What is the ionization energy of Na? It is 5.14 eV.

In the gas phase, Si has an ionization energy of 8.15 eV as a free atom.